| Formula | Space group | System | measured | Method | Remark | Result |
|---|---|---|---|---|---|---|
| rhombohedral AcRh(BO₃)₂ | R3̄ | - | - | hybrid DFT (HSE06) | - | calculated band-gap energy 3.80 eV |
| triclinic MnSc₂S₂Se₂ | P1 | - | - | PBEsol+DMFT | - | maximum PM-phase persistent d-shell moment 4.760 Bohr magnetons; largest instantaneous d-electron local moment 4.786 Bohr magnetons |
| monoclinic ordered Al₀.₅In₁.₅SnS | C2 | - | - | hybrid DFT (HSE06) | - | calculated band-gap energy 0.49 eV |
| Y2SiO5 | P21/c | Fe on Y's site, site 4e at 0.03 0.13 0.23 | - | r²SCAN with HSE06 band edges | - | number of unpaired electrons in the +3 charge state 2; number of unpaired electrons in the +2 charge state 3; number of unpaired electrons in the +1 charge state 4; number of unpaired electrons in the 0 charge state 5; number of unpaired electrons in the -1 charge state 4; number of unpaired electrons in the -2 charge state 3 |
| Rb3Be2F8 | R-3m | - | - | DFT (r2SCAN) | - | interband part of Im ε(ω) at a photon energy of 0.5 eV 1.5; interband part of Im ε(ω) at a photon energy of 0.75 eV 1.1; interband part of Im ε(ω) at a photon energy of 1 eV 0.91; interband part of Im ε(ω) at a photon energy of 1.25 eV 0.68; interband part of Im ε(ω) at a photon energy of 1.5 eV 0.02; interband part of Im ε(ω) at a photon energy of 2 eV 0.38 |
| tetragonal SmAg₂Si₂ | I4/mmm | - | - | DFT (r2SCAN) | - | samarium 5d density of states at the Fermi energy per eV per samarium atom 0.39; silver 4d density of states at the Fermi energy per eV per silver atom 0.045; silicon 3p density of states at the Fermi energy per eV per silicon atom 0.20 |
| monoclinic Cs₂NaAsO₄ | P2₁/m | - | - | r²SCAN shifted to the HSE06 gap | - | static refractive index n(0) 1.67; optical dielectric constant 2.80; refractive index at 589 nm 1.69; long-wavelength birefringence 0.012; birefringence value (Δn) at λ = 589 nm 0.012; Abbe number (ν_d) 52 |
| SnGeO4 | I-4m2 | - | - | SCAN+rVV10 | doubtful: it includes the strain energy of another functional's geometry | ΔE_f -1.78 eV atom⁻¹ |
| monoclinic MgSbSe₂I (010) surface | C2/m | 8.1 Å film | - | DFT (PBEsol) | - | surface electron affinity 4.08 eV |
| SnO₂ (100) with a TiRu (100) overlayer, lattice match 2 | - | - | - | r²SCAN+rVV10 | this method failed a lab check: work of separation | ideal work of separation 4.40 J m-2 |
| 1L-PbI₂ supported on Mo (100) | - | - | - | r²SCAN+rVV10 with HSE06 band edges | the sheet didn't stay whole; this method failed a lab check: a barrier's change between two contacts, against spectra | Schottky barrier to the valence band 1.358 eV |
| tetragonal Ga₄SnSb₂Te | I4̄2m | neutral V_Ga, Ga-rich | - | r²SCAN+rVV10 | - | ΔE_f without atomic relaxation 2.31 eV |
| orthorhombic iron diantimonide | Pnnm | - | band gap = 0.03 eV (single crystal, thermally activated resistivity) | hybrid DFT (HSE06) | - | calculated band-gap energy 0.00 eV |
| trigonal ZnPtPuO₆ | P3̄1c | - | - | DFT (r2SCAN) | - | ΔE_f -1.66 eV atom⁻¹ |
| BaAgF4 | I4/mcm | - | - | DFT (r2SCAN) | - | silver phonon band centre 143 cm^-1; barium phonon band centre 107 cm^-1; fluorine phonon band centre 237 cm^-1 |
| tetragonal tristrontium aluminate (001) surface | I4/mmm | - | - | HSE06, as a correction to r²SCAN+rVV10 | - | HSE06 depth of the valence band maximum below the vacuum level 4.42 eV; surface hybrid-functional (HSE06) electron affinity at the most stable facet 0.74 eV |